Simulation summary

formula & space group & method & least direct gap by evGW0 [eV] & lab value \\
\hline
ZnHfN2 & P3m1 & evGW0 from r2SCAN & 3.85 & - \\
Na2Li8O5 & P4/nmm & evGW0 from r2SCAN & 7.52 & - \\
Rb2(SeH)I & P21/m & evGW0 from r2SCAN & 5.90 & - \\
tin(IV) chloride & P21/c & evGW0 from r2SCAN & 6.72 & - \\
w-boron nitride & - & evGW0 from r2SCAN & 11.01 & BN (hexagonal (h-BN), P63/mmc): smallest direct gap 6.4 eV (film, 300 K, photocurrent spectroscopy) \\
gallium selenide & P-3m1 & evGW0 from r2SCAN & 2.03 & GaSe (phase not stated): smallest direct gap 2.13 eV (single crystal, 10 K, direct, at zone centre, n=1 exciton energy plus binding energy, excitonic reflection spectrum) \\